Ni3B (Pnma): calculated and measured properties

Band gap
- experiment: 0 eV (a metal, no gap)
- calculated, r²SCAN+rVV10: 0.00 eV
- calculated, DFT-r2SCAN: 0.00 eV
- calculated, optB88-vdW: 0.00 eV
- calculated, DFT-PBEsol: 0.00 eV
- calculated, SCAN: 0.00 eV
- calculated, DFT (LDA): 0.00 eV
- calculated, DFT-PBE: 0.00 eV
- calculated, WC: 0.00 eV
- calculated, revTPSS: 0.00 eV

Volume
- experiment: 9.48 Å³/atom (293 K, diffraction)
- calculated, vdW-DF-cx: 9.19 Å³/atom
- calculated, PBE0: 9.11 Å³/atom
- calculated, LAK: 9.56 Å³/atom
- calculated, PBE+D3: 9.16 Å³/atom
- calculated, DFT-PBE: 9.46 Å³/atom
- calculated, revTPSS: 9.02 Å³/atom
- calculated, DFT (LDA): 8.82 Å³/atom
- calculated, DFT-r2SCAN: 9.15 Å³/atom
- calculated, PET-OMat (a learned potential that was trained on PBE), at its own relaxed structure and not DFT's: 9.38 Å³/atom
- calculated, r²SCAN+D4: 9.06 Å³/atom
- calculated, revPBE: 9.63 Å³/atom
- calculated, DFT-PBEsol: 9.09 Å³/atom
- calculated, DFT-HSE06: 9.12 Å³/atom
- calculated, optB88-vdW: 9.466 Å³/atom

Heat capacity at 300 K
- experiment: 89.6 J/(mol K) (heat capacity, 298 K)
- calculated, a learned potential, quasi-harmonic to first order, at constant pressure, without any electrons' part, on a structure that the potential relaxed and DFT didn't: 85.2 J/(K mol Ni3B)
- calculated, r²SCAN, quasi-harmonic to first order, at constant pressure, with the electrons' part, if any: 87.2 J/(K mol Ni3B)
- calculated, PBEsol, quasi-harmonic to first order, at constant pressure, with the electrons' part, if any: 86.8 J/(K mol Ni3B)

Formation energy
- experiment: -88.9 kJ/mol, or -0.23 eV/atom (formation enthalpy, orthorhombic, 298 K)
- calculated, optB86b-vdW: -0.263 eV/atom
- calculated, DFT-PBE: -0.262 eV/atom
- calculated, PBE0: -0.146 eV/atom
- calculated, revPBE: -0.253 eV/atom
- calculated, LAK: -0.139 eV/atom
- calculated, r²SCAN+D3: -0.252 eV/atom
- calculated, revPBE+D3: -0.293 eV/atom
- calculated, r²SCAN-L: -0.223 eV/atom
- calculated, DFT-r2SCAN: -0.242 eV/atom
- calculated, DFT-PBEsol: -0.302 eV/atom
- calculated, DFT (LDA): -0.315 eV/atom
- calculated, vdW-DF-cx: -0.282 eV/atom
- calculated, DFT-HSE06: -0.15 eV/atom
- calculated, B3LYP: -0.144 eV/atom

Density
- experiment: 8.19 g/cm³ (X-ray)
- calculated, DFT-PBE: 8.2 g/cm³
- calculated, revTPSS: 8.57 g/cm³
- calculated, DFT (LDA): 8.79 g/cm³
- calculated, DFT-r2SCAN: 8.48 g/cm³
- calculated, r²SCAN+rVV10: 8.55 g/cm³
- calculated, DFT-PBEsol: 8.53 g/cm³

Lattice thermal conductivity at 300 K
- experiment: 41.8 W/(m K) (thermal conductivity)
- calculated, DFT-r2SCAN: 6.8 W/(m K)

Resistivity at 300 K
- experiment: 21 μΩ cm (295 K)
- calculated, DFT-r2SCAN: 17 μΩ cm